Crystal  Symmetry  System  Method  Remark  Result  experiment
Sr2DyCu3O6  P4/mmm, no. 123  O interstitial (O(i))  r2SCAN  4f moments left out  single-atom oxygen binding energy in the host 1.20 eV; ΔV on adding one O atom -0.5 Å3; O-induced change in net cell magnetic moment (one atom added) 0.00 μ_B; absolute value of the volume change upon addition of a single oxygen atom 0.5 Å3  -
YGeSbO6  R3, no. 146  -  HSE06  -  ΔEf -2.17 eV/atom  -
(CNCl)(CCl4)  P21/m, no. 11  -  r2SCAN+D4  -  ρ_calc 1.88 g/cm^3; E_compound − E_competing phases 180 meV per atom  -
Zn3SiO5  R3m  -  r2SCAN  -  net magnetization 0.00 μB/atom  -
HfZr2CN2  I4mm  -  MACE-MPA-0 (machine-learned potential)  -  lowest q = 0 optical phonon frequency ν_opt (minus sign if imaginary) 120.9 cm⁻¹  -
CuAu-ordered GaAlAs2  P-4m2  -2.4% uniaxial strain along [001]  PBEsol  -  average strain perpendicular to the loading direction 0.802 %  -
LaIr2Al2B  P4/mmm, no. 123  -  r2SCAN+rVV10  -  ρ_calc 9.73 g/cm^3; cohesive energy (E_coh) 6.25 eV/atom; Fermi-level density of states 0.491 per eV per atom  -
KAu(CN)2  R-3  -  r2SCAN  -  atomic volume 22.3 A^3/atom  volume 22.41 Å³/atom (diffraction)
Ba2CuTcO5  Pmmm, no. 47  -  r2SCAN  -  ρ_calc 6.74 g/cm^3; E_compound − E_competing phases 60 meV per atom; cohesive energy (E_coh) 5.29 eV/atom; Fermi-level density of states 0.12 per eV per atom  -
antifluorite dilithium selenide  Fm-3m, no. 225  biaxially strained by -2% in the (111) plane  PBEsol  -  a-axis lattice constant 5.886 Å; ρ_calc 3.026 g/cm^3; ⟨dNN⟩ 2.537 Å; distance from lithium to the closest atom in its first coordination shell 2.537 Å; first-shell Li bond distance (max.) 2.583 Å; (111) out-of-plane strain 0.913 %  unstrained Li2Se (anti-fluorite, Fm-3m): a = 6.02 Å (298 K); unstrained Li2Se (fluorite, Fm-3m): density 2.83 g/cm³ (X-ray)
Li2UF6  P31m, no. 157  -  r2SCAN+U  -  atomic volume 11.0 A^3/atom  -
cobalt titanium trioxide (CoTiO3)  R-3, no. 148  double counting: following, kelvin: 600  PBEsol+DMFT at 600 K, paramagnetic  -  maximum single-axis long-lived local moment of the paramagnetic phase from DMFT 2.9 μ_B; highest DMFT-calculated instantaneous local moment along the quantization axis 2.88 μ_B  -